Calculated properties

DFT (r2SCAN) run on HfNbVN3 (Cm) finished: density = 9.603 g/cm^3, mean nearest-neighbor separation = 2.144 Å, lattice parameter a = 7.559 Å, unit-cell parameter b = 2.949 Å, cell parameter along the c axis = 5.803 Å, conventional unit cell angle β = 103.1 deg
DFT (r2SCAN) run on Al₂Ti₆Zn (#12) finished: stiffness matrix element C44 = 93.5 GPa, stiffness matrix element C55 = 21.4 GPa, stiffness matrix element C66 = 101 GPa, stiffness matrix element C15 = -18.6 GPa, stiffness matrix element C25 = 16.6 GPa, stiffness matrix element C35 = -3.9 GPa
DFT (r2SCAN) run on O₁₆Sn₇Ti (#71) finished: mean linear CTE at room temperature = 3.9 ppm/K, mean CLTE, 300 K to 1000 K = 5.2 ppm/K, direction-averaged linear thermal expansivity at room temperature from a full quasi-harmonic calculation = 4.0 ppm/K, average Gruneisen parameter at room temperature = 0.91, thermal pressure coefficient at room temperature = 2.3 MPa/K, relative volume increase due to zero-point motion = 0.61 % of volume
DFT (r2SCAN) run on Li12Ag6In (R-3), (21-31) surface finished: γ_surf = 0.71 J/m²
DFT (r2SCAN) run on In₂LaSr (#123) finished: bulk modulus K = 41 GPa
r2SCAN+rVV10 run on quadruple perovskite Bi₂CdCl₁₂Cs₄ (remark: without LO-TO splitting) finished: top zone-centre optical mode = 297 1/cm; vs experiment: highest zone-centre phonon = 291 cm⁻¹ (powder, Raman)
DFT (r2SCAN) run on V2Co2GaSb (I-42d) finished: E_hull = 82 meV atom⁻¹, atomisation energy per atom = 4.25 eV per atom, density = 7.66 g/cm^3, E_form (SOC) = -0.221 eV per atom
r2SCAN shifted to the HSE06 gap run on CeClO₄Sb (#12) finished: direct absorption onset at α = 1 μm⁻¹ = 2.90 eV, theoretical absorption onset energy minus bandgap = 0.02 eV, direct absorption onset at α = 10 μm⁻¹ = 2.98 eV, direct optical absorption coefficient α at λ = 589 nm = 0.00 per μm, ideal solar cell efficiency η (thickness L = 0.5 μm, direct absorption) = 5.8 %